Experimentally, Li2CuO2 (Immm) has a saturation moment per atom of 0.198 μB (single crystal, in a saturating field, 1.45 K, pulsed-field magnetization to 60 T). We ran r2SCAN on Li₂CuO₂ in C2/m, #12 and found that its magnetic moment is 0.0 μB per atom.
When Na₄Hg₃O₄ in P4/mmm, #123 is calculated with r2SCAN+rVV10, the magnetic moment is 0.0 μB per atom.
We ran r2SCAN+rVV10 on Ti₂O₃F₂ in Cmmm, #65 and found that its magnetic moment is 0.0 μB per atom.
We ran r2SCAN on TiVZnGa in F-43m and found that its magnetic moment is 1.0 μB per atom.
When Rb13S2 in R-3 is calculated with r2SCAN, the magnetic moment is 0.0 μB per atom.
When Y₄Sn₃ in I4̄3d, #220 is calculated with r2SCAN, the magnetic moment is 0.0 μB per atom.
When ThPt6B3 in P-6m2 is calculated with r2SCAN, the magnetic moment is 0.0 μB per atom.
We ran r2SCAN+U on CaCo₃V₄O₁₂ in R3̄, #148 (remark: the magnetic order is undecided) and found that its magnetic moment is 0.3 μB per atom.
When Zn₂Mo₃O₈ in P6₃mc, #186 is calculated with r2SCANh, the magnetic moment is 0.0 μB per atom.
When CsGaH₃ in C2/m, #12 is calculated with r2SCAN+rVV10, the magnetic moment is 0.0 μB per atom.
We ran r2SCAN+rVV10 on CsRbGeF₄ in Pnma, #62 and found that its magnetic moment is 0.0 μB per atom.
When HoAgPF in P4/nmm, #129 is calculated with r2SCAN (remark: 4f moments left out), the magnetic moment is 0.0 μB per atom.
When Mg₄NiO₅ in R3̄m, #166 is calculated with r2SCAN+U (remark: the magnetic order is undecided), the magnetic moment is 0.2 μB per atom.
When CoMnF₆ in R3̄, #148 is calculated with r2SCAN+U, the magnetic moment is 0.8 μB per atom.
We ran PBE on CeMg₈Al in C2/m, #12 and found that its magnetic moment is 0.0 μB per atom.
When ThNI in Pmmn, #59 is calculated with r2SCAN+rVV10, the magnetic moment is 0.0 μB per atom.